Calculated properties

According to r2SCAN, NiIrZn2 (Fm-3m, cubic) has a ΔH_f of -0.24 eV atom⁻¹.
According to r2SCAN, Tl2PdF4 (C2/m, monoclinic) has a calculated electronic band gap of 1.88 eV.
At the r2SCAN level, CuFeO(PO4) (Pnma, orthorhombic) shows a maximum altermagnetic spin splitting of 0.22 eV, a mean altermagnetic spin-splitting energy ⟨ΔE⟩ of 0.019 eV and an altermagnetic (AM) stabilisation energy ΔE = min(E_non-AM) − min(E_AM) of 23.4 meV per magnetic atom.
At the PBEsol level, TiSb2 (I4/mcm, tetragonal) shows a cell parameter a of 6.638 angstrom, a lattice parameter c of 5.707 angstrom, a crystal density of 7.696 g/cm3 and a mean NN distance of 2.865 angstrom. When TiSb2 (I4/mcm) is measured, a = 6.666, c = 5.817 Å (CuAl2 type).
According to r2SCAN, In2Si3B2O10 (Fdd2, orthorhombic) has a ΔH_f of -2.47 eV atom⁻¹.
At the the RPA on the volume (on PBEsol's orbitals) level, Ba2AsBr (R-3m) shows a V_0 (RPA) of 38.04 A^3/atom.
According to r2SCAN, fluorite-type PtSn2 has an atomic volume of 22.7 A^3/atom. When PtSn2 (Fm-3m) is measured, the volume is 22.25 Å³/atom (diffraction).
At the WC level, substitutional Zn on the In site (ZnIn) in InBSb2 (P-4m2, tetragonal) (25% Zn) shows a density of states N(E) averaged over approximately E_F ± 0.4 eV of 0.222 states/eV per atom.
At the r²SCAN+rVV10 level, Sr2Cu2ThSe5 (C2/m, monoclinic) shows a crystal density of 6.26 g/cm3, a decomposition energy (negative if stable) of 7 meV/atom and an atomization energy per atom of 4.82 eV atom⁻¹.
According to HSE06, Li2SiN2 (I4/mmm, tetragonal) (on the lattice of Li2CN2) has a calculated minimum direct band gap of 2.739 eV.
At the r²SCAN+rVV10 level, SrHgCl (P4/nmm, tetragonal) shows a width of the transparency window above the lowest plasmon of 0.00 eV, a width of the photon-energy interval showing hyperbolic behaviour of 0.72 eV, a chroma of 8, a CIELAB L* of 75, a CIELAB red–green component of -7 and a colour coordinate b* of 3.
According to r²SCAN+rVV10, KSnS3 (P-1) has a crystal density of 3.21 g/cm3, a decomposition energy (negative if stable) of 22 meV/atom and an atomization energy per atom of 3.54 eV atom⁻¹.
At the PBE level, LuB3O6 (Cc, monoclinic) shows a ΔH_f of -2.61 eV atom⁻¹.
According to r²SCAN+rVV10, PdCl2 (C2/m, monoclinic) has a crystal density of 4.34 g/cm3, a decomposition energy (negative if stable) of 39 meV/atom and an atomization energy per atom of 3.01 eV atom⁻¹. In the lab, PdCl2 (phase not stated) shows a density of 4 g/cm³ (291 K) and a cohesive energy of 2.83 eV per atom (heats of formation).
At the rev-vdW-DF2 level, a nanosheet of WS3 (P4/ncc, tetragonal) (2 layers) shows a cleavage energy of 0.32 J/m2.
According to PBEsol, Chevrel-phase BaMo6S8 has a crystal density of 5.71 g/cm3 and a DOS at the Fermi level of 0.65 per eV per atom.
According to r²SCAN, from the optical spectrum, CaMgAl (P-62m, hexagonal) has an ω_p,intra of 4.28 eV.
At the rev-vdW-DF2 level, a nanosheet of PtTe (R-3m, rhombohedral) (1 layer) shows a mean NN distance of 2.616 angstrom, a separation of the outermost nuclei along the surface normal of 4.038 angstrom and a cell parameter a of 3.955 angstrom.
At the DD-r²SCANH with spin-orbit coupling level, Cs3Bi2Br9 (P-3m1) shows a DD-r²SCANH direct–fundamental gap difference E_g,dir − E_g of 0.19 eV.
According to r²SCAN+U, MnO (I-4m2) has a crystal density of 4.46 g/cm3 and a decomposition energy (negative if stable) of -59 meV/atom. In experiments on MnO (Fm-3m), the density is 5.4 g/cm³ (298 K).
At the r2SCAN level, Rb3ScF6 (P2_1/c, monoclinic) shows a crystal density of 3.57 g/cm3 and an atomization energy per atom of 4.70 eV atom⁻¹.
According to PET-OMAD-S (machine-learned potential), K2PdC2 (P-3m1, trigonal) has a polycrystalline shear modulus in the Voigt-Reuss-Hill approximation of 15.62 GPa, a Young's modulus (Voigt–Reuss–Hill average) of 41.00 GPa, a c11 of 36.94 GPa, a c12 of 17.61 GPa, a c13 of 10.61 GPa and a c33 of 267.0 GPa.
According to r²SCAN+D4, AcOI (P4/nmm, tetragonal) has a lowest Γ-point optical vibrational wavenumber of 68 1/cm, a highest optical phonon frequency for q → 0 including the nonanalytic term of 499 1/cm and a lowest principal static relative permittivity of 7.41.
At the r2SCAN level, Pm4Bi2O9 (Cm, monoclinic) (remark: 4f moments left out) shows a net magnetization of 0.00 μB/atom.